Calculations on hexagonal aluminum diboride in #191 with DFT-LDA yield a volume of 8.2 Å³/atom. With hybrid DFT (HSE06), we obtain for tetragonal NaMg3SiAs in #129 a volume of 22.2 Å³/atom. Calculations on tetragonal sodium octafluoroprotactinate(V) in #139 with DFT (r2SCAN) yield a volume of 13.2 Å³/atom. Experimentally, it has a volume of 13.38 Å³/atom (100 K, diffraction). Calculations on cubic Rb2MnVF6 in #225 with r²SCAN+U yield a volume of 14.9 Å³/atom. With MACE-MPA-0 (machine-learned potential), we obtain for zinc-blende beryllium selenide in #216 (-1.2% uniaxial strain along [110]) a volume of 17.7 Å³/atom. Calculations on face-centered cubic silver (at 3 GPa) with DFT (PBEsol) yield a volume of 16.3 Å³/atom. In experiments on Ag (Fm-3m) at ambient pressure, the volume is 17.05 Å³/atom (293 K, diffraction). With DFT (r2SCAN), we obtain for tetragonal Ni4IrSnP in #123 a volume of 12.8 Å³/atom. Calculations on NaNbO2 in P-6m2 with r²SCAN+rVV10 yield a volume of 10.8 Å³/atom. When NaNbO2 (P63/mmc) is measured, the volume is 11.01 Å³/atom (diffraction). With r²SCAN+rVV10, we obtain for cubic KTlCl2 in #225 a volume of 26.8 Å³/atom. Calculations on Na3As-type sodium phosphide (+2% biaxial strain in the (0001) plane) with DFT (PBEsol) yield a volume of 23.7 Å³/atom. Experimentally, unstrained Na3P (P63/mmc) has a volume of 23.32 Å³/atom (165 K, diffraction). With DFT (PBEsol), we obtain for rhombohedral Mg2TiSnO6 in #146 a volume of 10.8 Å³/atom. With DFT (PBEsol), we obtain for orthorhombic ordered W0.5Mo0.5 in #65 a volume of 15.5 Å³/atom.